First-principles data

Crystal  Symmetry  Case  experiment  Functional  Remark  Result
Ag2RuO2(AsO4)  P-1  -  -  r²SCAN  -  volume 13.3 Å³ per atom
alpha-RuP4  P21/c  -  -  PET-OMAD, quasi-harmonic to first order (on a structure that the potential relaxed and DFT didn't)  -  mean linear thermal expansion at 300 K by a learned potential 5.9 10⁻⁶/K; mean linear thermal expansion from 300 to 1000 K by a learned potential 6.9 10⁻⁶/K; mean Grüneisen parameter at 300 K by a learned potential 1.18
H3MnNa  Pm-3m, #221  double counting: fixed, kelvin: 600  -  PBEsol+DMFT at 600 K with a fixed double counting  -  magnetic ions' share of the states at the poorer edge of the gap by DMFT, taken as 0 if there is no gap or a wide band sets it 0.0 %
GeS  Cmcm, #63  -  GeS (Pnma): formation enthalpy -17 kcal/mol (298 K)  r2SCAN+D4  -  energy of formation -0.28 eV per atom
Al2CaPt  Cmcm, #63  -  -  r²SCAN  -  shear modulus 45 GPa; Young's modulus 112 GPa
β-O2Pt  -  -  -  perturbation theory for the Raman spectrum (r2SCAN, on rev-vdW-DF2's modes)  -  scattering efficiency of the strongest Raman line above 50 cm⁻¹ 14295.2 10⁻⁹ per cm and steradian; scattering efficiency of all the Raman lines above 50 cm⁻¹, longitudinal ones aside 22433.8 10⁻⁹ per cm and steradian; share of the strongest Raman line in the area of all above 50 cm⁻¹, longitudinal ones aside 64 %
Fe3NdO9Sr2  P-3c1, #165  -  -  r2SCAN+U  4f moments left out  net moment 0.00 μB per atom
Ba2Cl2O2Pd  I4/mmm, #139  -  -  r²SCAN  -  net moment 0.00 μB per atom
GePtTh  P-62m, #189  -  -  r²SCAN  -  density 12.74 g/cm³; cohesive energy 6.14 eV/atom; states at Fermi level 0.143 per eV per atom
AgCl2Na  P4/mmm, #123  -  -  LDA  -  bulk modulus 51 GPa
Al2BP3  I-4m2, #119  [100] axis strained uniaxially by -0.5%  -  GGA-PBEsol  -  lowest optical phonon at the zone centre (negative if imaginary) 117.2 cm⁻¹; mean lattice thermal conductivity at 300 K 44.60 W/(m K); lattice thermal conductivity across the c axis at 300 K 49.93 W/(m K); mean lattice thermal conductivity at 300 K with a single isotope of each element 44.95 W/(m K)
Al4Se3S  P3m1  -  -  rSCAN  -  theoretical band gap 1.53 eV
ordered CdS0.5Se0.5  P-4m2, #115  -  -  HSE06@PBE  -  theoretical smallest direct gap 1.633 eV
GeSiW  I4mm, #107  -  -  AM05  -  density of states within about 0.2 eV of the Fermi level 0.163 states/eV per atom; mean Fermi velocity 5.011 10⁵ m/s
LiCa4B3O9  C2  -  -  a learned potential, harmonic, on a structure that the potential relaxed and DFT didn't  -  lowest optical phonon at Γ (negative if imaginary) by a learned potential -61 cm⁻¹; highest phonon at Γ without the LO shift by a learned potential 1310 cm⁻¹; lowest phonon among the waves that double the cell (negative if imaginary) by a learned potential -72 cm⁻¹; most imaginary phonon (negative, or 0 if there is none) by a learned potential -77 cm⁻¹; top of the phonon spectrum by a learned potential 1415 cm⁻¹
SrPt5  P6/mmm  -  volume 18.35 Å³/atom (diffraction)  r²SCAN  -  volume 18.7 Å³ per atom
CsCuO  Cmcm, #63  -  -  HSE  -  energy of formation -0.98 eV per atom
Rb5I4Br  I4/m  -  -  r2SCAN+rVV10  -  density 3.59 g/cm³; energy above competing phases 6 meV/atom; cohesive energy 2.90 eV/atom
TiAlN2  P4/nmm  -  -  GGA-PBEsol  -  density of states within about 0.2 eV of the Fermi level 0.193 states/eV per atom
B6CaCr2  Immm, #71  -  -  r²SCAN  -  largest atomic moment 1.09 μB; magnetisation 0.00 T; size of the spin polarisation at Fermi level 0.0 %; lead of parallel spins over the best other order -41 meV per magnetic atom
C15 LaPt2  -  -  -  GGA-PBEsol  -  lowest optical phonon at the zone centre (negative if imaginary) 59.21 cm⁻¹; electron-phonon coupling constant λ 0.202; electrons' mean free path at 300 K 9.592 nm
C2H3N2S2  P1, #1  -  -  r2SCAN+D3  -  energy of formation 0.07 eV per atom
tiemannite (HgSe)  -  -1.2% biaxial strain parallel to (111)  -  PBEsol+D3(BJ)-ATM  -  energy relative to the unstrained cell 2.127 meV/atom; mean in-plane stress, positive in tension -1.003 GPa
Fe3Li2Ni9P7  P-6, #174  double counting: fixed, kelvin: 600  -  PBEsol+DMFT at 600 K with a fixed double counting  -  magnetic ions' share of the states at the poorer edge of the gap by DMFT, taken as 0 if there is no gap or a wide band sets it 0.0 %